DFT results

At the r2SCAN level, tetragonal V₄Pt₅Au [P4/mmm, #123] shows an energy above the convex hull of 49 meV atom⁻¹, a cohesive energy per atom of 5.59 eV per atom, a DOS at the Fermi level of 0.62 per eV per atom, a bare Sommerfeld coefficient of 14.7 mJ/(mol K²), a ρ_calc of 15.58 g/cm^3 and a ΔEf with SOC of -0.534 eV per atom. At the r2SCAN level, MoO3 [Pc] shows a vib. entropy (50 K) of 4.8 J/(mol K), a vib. entropy (100 K) of 18.0 J/(mol K), a vib. entropy (200 K) of 48.0 J/(mol K), a vib. entropy (298 K) of 74.0 J/(mol K), a vib. entropy (600 K) of 131.2 J/(mol K) and a vib. entropy (1000 K) of 178.8 J/(mol K). Experimentally, MoO3 (Pnma) has a standard entropy of 77.72 J/(mol K) (298.15 K, evaluated compilation). According to r2SCAN, monoclinic La₃Mg₇Ag₄ [C2/m, #12] has an energy above the convex hull of 26 meV atom⁻¹, a cohesive energy per atom of 2.73 eV per atom, a DOS at the Fermi level of 0.71 per eV per atom, a bare Sommerfeld coefficient of 23.4 mJ/(mol K²) and a ρ_calc of 4.95 g/cm^3. At the r2SCAN level, gamma-orthorhombic B shows a vib. entropy (50 K) of 0.0 J/(mol K), a vib. entropy (100 K) of 0.3 J/(mol K), a vib. entropy (200 K) of 2.4 J/(mol K), a vib. entropy (298 K) of 5.8 J/(mol K), a vib. entropy (600 K) of 16.8 J/(mol K) and a vib. entropy (1000 K) of 27.7 J/(mol K). Experimentally, B (phase not stated) has a standard entropy of 5.87 J/(mol K) (298 K). According to r2SCAN, triclinic Ti₃Se₅ [P-1, #2] has an energy above the convex hull of 6 meV atom⁻¹, a cohesive energy per atom of 4.67 eV per atom, a DOS at the Fermi level of 0.46 per eV per atom, a bare Sommerfeld coefficient of 8.72 mJ/(mol K²) and a ρ_calc of 5.26 g/cm^3. According to r2SCAN, tetragonal Zr₂MoAu [P4/mmm, #123] has an energy above the convex hull of 3 meV atom⁻¹, a cohesive energy per atom of 5.47 eV per atom, a DOS at the Fermi level of 0.76 per eV per atom, a bare Sommerfeld coefficient of 7.20 mJ/(mol K²), a ρ_calc of 10.28 g/cm^3 and a ΔEf with SOC of -0.381 eV per atom. At the PBEsol+DMFT level, tetragonal VFe₂Ni [P4/mmm, #123] (at 2.5 gigapascals) shows a γ of 34.956 mJ/(mol K²). At the PBEsol+DMFT level, LiRh [P-6m2] shows a γ of 5.154 mJ/(mol K²). As measured, it has a Sommerfeld coefficient of 7.2 mJ/(mol K²) (at low temperatures, from the specific heat, on single crystals).